Task: estimate the r²SCAN+rVV10 result for K2SnI6 in I4/m, No. 87.
Answer: net magnetization 0.00 μB/atom

Task: estimate the DFT-LDA result for γ-vanadium dihydride.
Answer: cell volume per atom 5.9 A^3/atom
As measured, VH2 (Fm-3m) has a volume of 6.49 Å³/atom (diffraction).